r²SCAN+rVV10 predicts that (Al2O3)0.565(MgO)0.387(Y2O3)0.048 glass (remark: a learned potential made the glass; this method failed its lab check; its conductivities tend to be low) has a κAF at 100 K of 0.544 W m-1 K-1, a κAF at 150 K of 0.852 W m-1 K-1, a κAF at 200 K of 1.08 W m-1 K-1, a κAF at 250 K of 1.25 W m-1 K-1, a κAF at 400 K of 1.53 W m-1 K-1 and a κAF at 500 K of 1.62 W m-1 K-1.
r²SCAN+U predicts that a triclinic B2Co2O5(0 1 -1) slab [P-1] (top layer O, then Co) has a local moment on the cobalt atoms nearest the surface of 2.59 μ_B.
r²SCAN+rVV10 predicts that orthorhombic Bi4Pd3Rh2 [Amm2] has a magnetic moment of 0.00 μB per atom.
GGA-PBEsol predicts that Mo substituting for Hf in HfMn [Fd-3m] (1 in 12) (remark: doubtful) has an energy of substitution of 0.67 eV.
r²SCAN+rVV10 shifted to the HSE06 gap predicts that triclinic C9H12CuN4O6 [P-1] has a refractive index extrapolated to infinite wavelength of 1.64, an electronic dielectric constant of 2.69, a refractive index at 589 nm of 1.66, a birefringence in the long-wavelength limit of 0.206, a birefringence at 589 nm of 0.223 and a Vd of 42.
r²SCAN gives cubic MgP4Zr3 [Pm-3m] a ρ of 4.69 g/cm³, an energy relative to competing phases of 33 meV atom⁻¹, a cohesive energy Ec of 5.36 eV atom⁻¹ and an electronic density of states at the Fermi level N(EF) of 0.29 per eV per atom.
Experimentally, Mo4O11 (phase not stated) has a formation enthalpy of -2807 kJ/mol. r²SCAN gives Mo4O11 [Pnma] a ΔEf of -2.11 eV atom⁻¹.
HSE06 fit to orders predicts that monoclinic CrLi2O3 [C2/c] (transition: Néel) has a molecular-field Néel point (HSE06 fit to ordered spin states) of 78 K, a Curie-Weiss temperature from HSE06 energy mapping of 65 K, a magnon bandwidth W from a fit to HSE06 energies of magnetic configurations of 39 meV and a spin-wave speed c from a spin model fitted to HSE06 energies of magnetic orderings of 2.2 km s⁻¹.
HSE predicts that a Te_P center in tetragonal CuIn3P2Te2 [P-4m2] has an ε(0/+) − Ev of 0.80 eV and an Ec − ε(0/+) of 0.00 eV.
r²SCAN+rVV10 predicts that Rb2AgNbS4 [Fddd] has a √⟨u_a²⟩ of Rb at 298 K of 0.217 Å, an RMS atomic displacement (Rb, b axis, 298 K) of 0.188 Å, a root mean square atomic displacement (Rb, ∥ c, 298 K) of 0.156 Å, a √⟨u_a²⟩ of Ag at 298 K of 0.105 Å, an RMS atomic displacement (Ag, b axis, 298 K) of 0.184 Å and a root mean square atomic displacement (Ag, ∥ c, 298 K) of 0.233 Å.
r²SCAN predicts that cubic AgCu4Ho [F-43m] has a high-energy cut-off of the phonon spectrum of 35 meV.
r²SCAN-L gives Ta5Mo [Cmmm] (at 4 GPa) an average DOS within approximately ±0.2 eV of the Fermi level of 1.117 states/eV per atom.
In the lab, Na2O11Ta4 (R-3c) shows a volume of 11.92 Å³/atom (293 K, diffraction). PBE+D3 gives natrotantite (Na2O11Ta4) a volume per atom of 12.1 Å3/atom.
r²SCAN+rVV10 predicts that GaGeAsS [P3m1] (at 300 K) has a median MFP of heat-carrying phonons of 85 nm, a median group speed of heat-conducting phonon modes of 2.3 km s⁻¹ and a median τ of heat-carrying phonons of 31 ps.
r²SCAN+U predicts that triclinic F6O2V3 [P-1] has a magnetic moment of 0.00 μB per atom.
r²SCAN predicts that ZrPt6Cu [P4/mmm] (at 4 GPa) has an average DOS within approximately ±0.2 eV of the Fermi level of 0.818 states/eV per atom.
Experiment gives Nb3Sn (Pm-3n) a bulk modulus of 154 GPa (300 K). PBE0 gives A15 Nb3Sn [Pm-3n] a bulk modulus B0 of 179 GPa.
MACE-MPA-0 (machine-learned potential) predicts that tetragonal GeLu2O2 [I4/mmm] has a ΔEf of -2.69 eV atom⁻¹.
r²SCAN+rVV10 gives P4/nmm CaHCl(001) on P63mc ZnO(11-20) an interfacial work of separation of 0.935 J/m^2, a smallest cross-interface atomic separation of 2.35 Å and an interfacial dipole energy of 0.270 eV.
r²SCAN gives crystalline Os3Zr deposited on amorphous HfO2, with 2 interfacial O atoms per nm² (remark: a learned potential made the glass; this method failed its lab check) an effective gate work function φm,eff of 4.388 eV.
r²SCAN+U predicts that tetragonal MnNbO6Sr2 [I4/m] has a modulus of elasticity in shear of 80.2 GPa, an E-modulus of 206 GPa, a Poisson ratio of 0.28, a ρ of 5.57 g/cm³, a bulk modulus B of 156 GPa and a universal anisotropy index A^U of 0.18.
r²SCAN gives tetragonal Ba2GaPd4Sb3 [P-4m2] an imaginary part of the interband dielectric function at 0.5 eV of 63, an imaginary part of the interband dielectric function at 0.75 eV of 41, an imaginary part of the interband dielectric function at 1 eV of 23, an imaginary part of the interband dielectric function at 1.25 eV of 18, an imaginary part of the interband dielectric function at 1.5 eV of 16 and an imaginary part of the interband dielectric function at 2 eV of 8.4.
r²SCAN+rVV10 predicts that hexagonal Bi3Ca2Sr3 [P6_3/mcm] (remark: metallic, and in good metals electrons carry most of the heat) has a Pugh's ratio B/G of 1.41, a speed of longitudinal sound waves of 3.38 km s⁻¹, a shear sound velocity of 2.04 km s⁻¹, an average sound velocity of 2.26 km s⁻¹, a ΘD of 205 K and an amorphous limit of the lattice thermal conductivity of 0.39 W m-1 K-1.
r²SCAN + spin-orbit coupling gives triclinic As2O11Te3 [P-1] a valence-band spin splitting of 0.00 meV, a k-linear spin-splitting coefficient of the valence band of 0.00 eV Å, a SOC-induced conduction-band spin splitting of 0.00 meV and a spin-splitting coefficient αCB of 0.00 eV Å.
SevenNet-l3i5 (machine-learned potential) gives an As_Se center in monoclinic AgSSeY [P2_1] (1 out of 8) an energy of substitution of 1.66 eV.
r²SCAN+rVV10 gives cubic BiEuHgK [F-43m] a CBM effective mass of 0.16 m0.
GFN1-xTB (tight binding) predicts that GeSiC [P3m1] (at 6 GPa) has a volume per atom of 14.6 Å3/atom.
r²SCAN predicts that orthorhombic BFeNi2 [Pnma] has a Bader volume averaged over Fe sites of 9.9 Å3, a Bader volume averaged over Ni sites of 10.3 Å3 and a Bader volume averaged over B sites of 7.5 Å3.
PET-OMAD-S (machine-learned potential) predicts that AuCu2Zn [I4/mmm] has a min. optical phonon freq. at Γ (imag. as negative) of 94.82 cm^-1.
r²SCAN+rVV10 predicts that Ag8TeBr6 [R-3] has a dNN(Ag–Br) of 2.69 Å and a dNN(Ag–Te) of 2.86 Å.
r²SCAN+U gives monoclinic MnO6OsSb2 [P2_1/c] an energy above the convex hull of 277 meV atom⁻¹, a ρ of 7.79 g/cm³ and a formation energy with SOC of -1.331 eV atom⁻¹.
r²SCAN gives monoclinic AgAuP3 [C2/m] a 4d-projected electron count per Ag site in the occupied bands of 9.8, a centre of gravity of the occupied Ag 4d states with respect to the top of the valence band of -4.62 eV, a 5d-projected electron count per Au site in the occupied bands of 9.6, a centre of gravity of the occupied Au 5d states with respect to the top of the valence band of -4.30 eV, a 3p-projected electron count per P site in the occupied bands of 3.5 and a centre of gravity of the occupied P 3p states with respect to the top of the valence band of -4.63 eV.